r2SCAN+rVV10 with HSE06 band edges run on HfS2 in #166, P at the S position (P_S) finished: free-to-bound emission linewidth at 300 K (electron capture in charge state 0) = 0.38 eV
r2SCAN+U run on MgFe3(PO4)3 in P1 finished: 3d orbital population per Fe atom (occupied states) = 6.0, iron 3d band centre (filled states only, valence band top at zero) = -4.65 eV, 3p orbital population per P atom (occupied states) = 1.0, phosphorus 3p band centre (filled states only, valence band top at zero) = -6.95 eV, 2p orbital population per O atom (occupied states) = 5.1, oxygen 2p band centre (filled states only, valence band top at zero) = -4.79 eV
r2SCAN+U run on TiVMo2O6 in #146 finished: elastic modulus c15 = -7.1 GPa
HSE06 run on PbFCl-type TbOCl, conduction electrons finished: Seebeck coefficient at 900 K and a carrier concentration of 1e+18 cm⁻³ = -587 uV/K, Seebeck coefficient at 900 K and a carrier concentration of 1e+19 cm⁻³ = -392 uV/K, Seebeck coefficient at 900 K and a carrier concentration of 1e+20 cm⁻³ = -222 uV/K, Seebeck coefficient at 900 K and a carrier concentration of 1e+21 cm⁻³ = -155 uV/K
LDA run on Ag3AuSn2 in P-3m1 finished: density of states N(E) averaged over approximately E_F ± 0.2 eV = 0.331 states/eV per atom
r2SCAN with HSE06 band edges run on YAG (Y3Al5O12) in #230, Al vacancy (V_Al), site 24d at 0.38 0 0.25, in the growth that favours it most finished: defect formation energy at mid-gap = 3.21 eV
r2SCAN run on Na2CeGeSe4 in #10 finished: E_g (r2SCAN, no SOC) = 0.43 eV
r2SCAN run on InAl4S7 in #31, at 300 K finished: cutoff frequency for 50% of the phonon heat transport in 100 nm grains = 56 1/cm, cutoff frequency for 90% of the phonon heat transport in 100 nm grains = 184 1/cm
r2SCAN+rVV10 run on cubic LiTl (110) on cubic LaPd3 (110) finished: ideal work of separation = 2.25 J/m2, shortest interatomic distance across the interface = 2.56 Å, work function of LiTl minus that of LaPd3 = -0.576 eV
r2SCAN+rVV10 run on cubic FeNi3 (110) on cubic MgO (100) (remark: this method failed a lab check: work of separation) finished: ideal work of separation = 1.02 J/m2
r2SCAN+rVV10 run on LaCuSe2 in P2/m finished: principal EFG component V_zz at the Cu site = 1.02 ×10²¹ V/m², quadrupole asymmetry parameter for copper = 0.53, magnitude of the Cu quadrupole coupling constant = 5.45 MHz, highest NQR transition frequency for Cu = 2.85 MHz
PBEsol run on Au3Cu in Pm-3m, +2% biaxial strain in the (111) plane finished: volume = 16.2 Å³/atom; vs observed: unstrained Au3Cu (Pm-3m): volume 15.58 Å³/atom (diffraction)
r2SCAN+rVV10 run on KGaCl4 in #52 finished: mean atoms-in-molecules (AIM) basin volume for K = 20.8 Å^3, mean atoms-in-molecules (AIM) basin volume for Ga = 10.7 Å^3, mean atoms-in-molecules (AIM) basin volume for Cl = 33.4 Å^3
r2SCAN run on Cs2LiCrH6 in #164 finished: principal EFG component V_zz at the H site = 0.59 ×10²¹ V/m², quadrupole asymmetry parameter for hydrogen = 0.25, magnitude of the H quadrupole coupling constant = 0.041 MHz, highest NQR transition frequency for H = 0.033 MHz
r2SCAN run on KNa2Hg4 in #139 finished: dip position in the reflection spectrum = 530 nm, reflectivity at the dip = 13 %
r2SCAN+rVV10 run on SrSb2 in Pnma, 121Sb Mössbauer spectrum finished: ⟨δ⟩ relative to InSb = -0.94 mm/s